Chlorine (Cl)'s atomic electron affinity is 349 kJ/mol.

What is the atomic electron affinity of cesium (Cs)? It is 46 kJ/mol.